DFT results

- filled skutterudite YOs4P12: r²SCAN modulus of rigidity (G) 116 GPa, elastic modulus 289 GPa, Poisson's ratio ν 0.24, crystallographic density Dx 7.69 g/cm^3, bulk modulus of elasticity 188 GPa, elastic anisotropy (universal index) 0.00 [experiment: bulk modulus 189 GPa (synchrotron powder XRD in diamond anvil cell to 10 GPa)]
- trigonal AlPO4(10-10)/monoclinic YTaO4(001): r2SCAN+rVV10 with HSE06 band edges valence-band edge of AlPO4 above that of YTaO4 -1.62 eV, conduction-band edge of AlPO4 above that of YTaO4 0.59 eV
- tetragonal CaAu2Ge2 (No. 139): r²SCAN per cent change in a-axis length for a unit-cell volume change of 1 per cent 0.42, percent change in lattice parameter c per 1% change in volume 0.16
- tetragonal Nb5Si4(210) (No. 92): r²SCAN E_vac − EF 4.24 eV
- RhCoAl2 (Fm-3m), (110) surface, 16.4 Å film: HSE06 density of electronic states g(E) within roughly 0.2 eV on either side of the Fermi level 0.203 states/eV per atom
- orthorhombic Mn2SnO4 (No. 55): r2SCAN+U CBM effective mass 0.30 m_e
- tetragonal Si3Ge2Sn (No. 119): PBEsol lowest Γ-point phonon frequency excluding acoustic modes (imaginary reported as negative) 60.65 1/cm
- tetragonal NpCr2Si2C (No. 123): r²SCAN theoretical VBM–CBM gap 0.00 eV